Simulation summary

* spinel Cu2GeO4 (I41/amd): r2SCAN density at 300 K 5.73 g/cm³, static bulk modulus 70 GPa, bulk modulus at 0 K 68 GPa, bulk modulus at 300 K 63 GPa, heat capacity at constant pressure at 300 K 133.0 J/(mol K), specific heat at 300 K 0.504 J/(g K)
* orthorhombic BaAl2Sn2 (Pnma): r2SCAN energy above hull 33 meV/atom, cohesive energy 3.53 eV/atom, states at Fermi level 0.14 per eV per atom, unenhanced Sommerfeld coefficient 1.70 mJ/(mol K²), density 4.89 g/cm³, formation energy with spin-orbit coupling -0.386 eV/atom
* trigonal Ti6Pb2O (P-3m1): PBEsol+DMFT electronic heat capacity coefficient γ 30.690 mJ/(mol K²)
* AgMnS2 (Cm): r2SCAN energy above hull 27 meV/atom, cohesive energy 3.60 eV/atom, states at Fermi level 0.26 per eV per atom, unenhanced Sommerfeld coefficient 2.48 mJ/(mol K²), density 5.04 g/cm³
* hexagonal La3Rh2PtSn3 (P-62m): PBEsol+DMFT electronic heat capacity coefficient γ 15.327 mJ/(mol K²)
* orthorhombic TiVPt14 (Imm2): PBEsol+DMFT electronic heat capacity coefficient γ 54.22 mJ/(mol K²)
* tetragonal La3Ti2N6 (I4/mmm): r2SCAN energy above hull 0.0 meV/atom, cohesive energy 6.17 eV/atom, states at Fermi level 0.24 per eV per atom, unenhanced Sommerfeld coefficient 6.2 mJ/(mol K²), density 6.19 g/cm³
* Pt (Fm-3m): r2SCAN mean linear thermal expansion coefficient at 300 K 9.169 10⁻⁶/K, mean Grüneisen parameter at 300 K 2.750, heat capacity at constant pressure at 300 K 25.92 J/(mol K), entropy at 298.15 K 42.12 J/(mol K); vs experimental value: linear thermal expansion coefficient = 8.9 10⁻⁶/K (298 K, bulk), Grüneisen parameter = 2.54 (derived from expansion, compressibility and heat capacity), heat capacity = 25.4 J/(mol K) (fcc), standard entropy = 41.6 J/(mol K) (298.15 K, evaluated compilation)
* monoclinic potassium pyrotellurite (K2Te2O5) (P2_1/c): r2SCAN vibrational entropy (50 K) 29.7 J/(mol K), vibrational entropy (100 K) 86.4 J/(mol K), vibrational entropy (200 K) 180.9 J/(mol K), vibrational entropy (298 K) 250.2 J/(mol K), vibrational entropy (600 K) 390.6 J/(mol K), vibrational entropy (1000 K) 500.4 J/(mol K)
* tetragonal CaZr2Pd3 (P4/mmm): r2SCAN energy above hull 35 meV/atom, cohesive energy 4.94 eV/atom, states at Fermi level 0.74 per eV per atom, unenhanced Sommerfeld coefficient 10.44 mJ/(mol K²), density 7.44 g/cm³
* ZrAgIn (P-6m2): r2SCAN energy above hull 47 meV/atom, cohesive energy 3.90 eV/atom, states at Fermi level 0.66 per eV per atom, unenhanced Sommerfeld coefficient 4.65 mJ/(mol K²), density 8.46 g/cm³
* monoclinic Ba6RhTe2I3 (C2/m): r2SCAN+rVV10 energy above hull 7 meV/atom, cohesive energy 3.95 eV/atom, states at Fermi level 0.66 per eV per atom, unenhanced Sommerfeld coefficient 18.6 mJ/(mol K²), density 5.19 g/cm³, formation energy with spin-orbit coupling -1.560 eV/atom
* tetragonal ScAgAs2 (P4/nmm): r2SCAN energy above hull 112 meV/atom, cohesive energy 3.84 eV/atom, states at Fermi level 0.25 per eV per atom, unenhanced Sommerfeld coefficient 2.36 mJ/(mol K²), density 6.71 g/cm³
* cubic MgRuRhSn (F-43m): r2SCAN energy above hull 0.0 meV/atom, cohesive energy 4.62 eV/atom, states at Fermi level 0.30 per eV per atom, unenhanced Sommerfeld coefficient 2.84 mJ/(mol K²), density 9.32 g/cm³, formation energy with spin-orbit coupling -0.434 eV/atom
* orthorhombic Y2Pt5Zn5 (Pmmm): r2SCAN energy above hull 32 meV/atom, cohesive energy 4.50 eV/atom, states at Fermi level 0.40 per eV per atom, unenhanced Sommerfeld coefficient 11.4 mJ/(mol K²), density 11.94 g/cm³, formation energy with spin-orbit coupling -0.809 eV/atom
* NaMnF3 (Pnma): r2SCAN+U isochoric heat capacity (50 K) 24.5 J/(mol K), isochoric heat capacity (100 K) 61.0 J/(mol K), isochoric heat capacity (200 K) 98.5 J/(mol K), isochoric heat capacity (298 K) 111.0 J/(mol K), isochoric heat capacity (600 K) 121.0 J/(mol K), isochoric heat capacity (1000 K) 123.5 J/(mol K)
* tetragonal CaFe2Si2 (I4/mmm), uniaxial [001] strain of -3%: PBEsol+DMFT electronic heat capacity coefficient γ 12.350 mJ/(mol K²)
* monoclinic Mg2TiPb (C2/m): PBEsol+DMFT electronic heat capacity coefficient γ 11.464 mJ/(mol K²)
* TaTiFe4 (F-43m), on the lattice of HfTiFe4: PBEsol+DMFT electronic heat capacity coefficient γ 64.50 mJ/(mol K²)
* tetragonal lanthanum manganese oxide (LaMnO3) (P4/mbm): r2SCAN+U energy above hull 26 meV/atom, states at Fermi level 0.10 per eV per atom, unenhanced Sommerfeld coefficient 1.20 mJ/(mol K²), density 6.68 g/cm³; vs experimental value: LaMnO3 (phase not stated): density = 6600 kg/m³ (298 K, theoretical density from lattice constants)
* alpha-quartz germanium(IV) oxide (GeO2) (P3_121): r2SCAN isochoric heat capacity (50 K) 9.6 J/(mol K), isochoric heat capacity (100 K) 23.1 J/(mol K), isochoric heat capacity (200 K) 41.1 J/(mol K), isochoric heat capacity (298 K) 52.2 J/(mol K), isochoric heat capacity (600 K) 66.6 J/(mol K), isochoric heat capacity (1000 K) 71.7 J/(mol K); vs experimental value: heat capacity = 52.1 J/(mol K) (hexagonal)
* MgZrPd2Bi2 (I-42d): r2SCAN isochoric heat capacity (50 K) 57.0 J/(mol K), isochoric heat capacity (100 K) 109.8 J/(mol K), isochoric heat capacity (200 K) 137.4 J/(mol K), isochoric heat capacity (298 K) 144.0 J/(mol K), isochoric heat capacity (600 K) 148.2 J/(mol K), isochoric heat capacity (1000 K) 149.4 J/(mol K)
* tetragonal YNiZnSi2 (I-4m2): r2SCAN energy above hull 26 meV/atom, cohesive energy 4.60 eV/atom, states at Fermi level 0.22 per eV per atom, unenhanced Sommerfeld coefficient 2.55 mJ/(mol K²), density 5.71 g/cm³
* monoclinic RhBi3Te (P2_1/m): r2SCAN+rVV10 energy above hull 105 meV/atom, cohesive energy 3.35 eV/atom, states at Fermi level 0.51 per eV per atom, unenhanced Sommerfeld coefficient 6.05 mJ/(mol K²), density 9.82 g/cm³, formation energy with spin-orbit coupling -0.106 eV/atom